First-principles data

According to GLLB-SC, CdZnSSe in P3m1 has a theoretical band gap of 2.34 eV. Measurements on Cd0.5Zn0.5S0.5Se0.5 (wurtzite, P63mc) find a band gap of 2.43 eV (film, 300 K, optical transmission).
At the r2SCAN+rVV10 level, hexagonal cesium magnesium bromide in No. 194 shows a density of 4.14 g/cm³, an energy above competing phases of -39 meV/atom and a cohesive energy of 3.32 eV/atom.
According to r2SCAN meta-GGA, rhombohedral CuNa<sub>7</sub>F<sub>9</sub> in No. 160 has a theoretical least direct gap of 1.12 eV.
At the DFT (PBEsol) level, α-lithium nitride (remark: doubtful) shows a static dielectric constant of 11.1. Experiment gives it a static permittivity of 6 (along c, infrared reflectivity).